rock-salt NaBr (Fm3̄m, no. 225) | PBEsol | unit-cell parameter a 5.935 Å | theoretical density 3.270 g/cm³ | mean nearest-neighbor separation 2.967 Å | average distance d_avg from Na to the 6 nearest atoms 2.967 Å [lab value: a = 5.97 Å (rock-salt, 298 K), density = 3.202 g/cm³ (cubic, single crystal, 300 K)]
ordered Hf₀.₂₅Zr₀.₅Ti₀.₂₅O₂ (I4̄, no. 82), iron replacing titanium (FeTi), on 1 of 4 sublattice sites | r²SCAN | unit-cell parameter a 5.019 Å | c 10.44 Å | average bond length at the dopant site (4 nearest neighbors) 1.775 Å | ΔV_atom/V_atom -0.291 %
Ni₂PdSi₆ (Fmmm, no. 69) | r²SCAN | unit-cell parameter a 5.398 Å | b 5.402 Å | c 17.27 Å | theoretical density 5.174 g/cm³ | mean nearest-neighbor separation 2.359 Å | average distance d_avg from Pd to the 8 nearest atoms 2.496 Å
AuCu3-type In₃Y, pressure: 2 GPa | PBEsol | unit-cell parameter a 4.521 Å | theoretical density 7.785 g/cm³ | mean nearest-neighbor separation 3.197 Å | shortest In–X distance (X in the first shell) 3.197 Å | distance from indium to the furthest atom in its first coordination sphere 3.197 Å | ΔV/V_0 -2.867 % [lab value: In3Y (Pm-3m) at ambient pressure: a = 4.6 Å (diffraction)]
B₂AsSb (R3m, no. 160), uniaxial strain ε = +3% along [0001] | PBEsol | unit-cell parameter a 3.531 Å | c 17.91 Å | theoretical density 5.623 g/cm³ | mean nearest-neighbor separation 2.139 Å | shortest Sb–X distance (X in the first shell) 2.211 Å | distance from antimony to the furthest atom in its first coordination sphere 2.327 Å
AlGa₂As₃ (P3m1, no. 156), bismuth replacing arsenic (BiAs) (next to 4 Ga), on 1 of 12 sublattice sites | PBE | unit-cell parameter a 4.104 Å | c 10.03 Å | average bond length at the dopant site (4 nearest neighbors) 2.668 Å | ΔV_atom/V_atom 2.950 %
ordered In₀.₂₅Al₀.₇₅As (P4̄3m, no. 215) | PBEsol | unit-cell parameter a 5.778 Å | theoretical density 4.266 g/cm³ | mean nearest-neighbor separation 2.487 Å
Be₂C (Fm3̄m, no. 225), pressure: 15 GPa | PBEsol | unit-cell parameter a 4.218 Å | theoretical density 2.658 g/cm³ | mean nearest-neighbor separation 1.826 Å | shortest Be–X distance (X in the first shell) 1.826 Å | distance from beryllium to the furthest atom in its first coordination sphere 1.826 Å | ΔV/V_0 -6.264 % [lab value: Be2C (CaF2 type, Fm-3m) at ambient pressure: a = 4.33 Å; Be2C (Fm-3m) at ambient pressure: density = 2.4 g/cm³]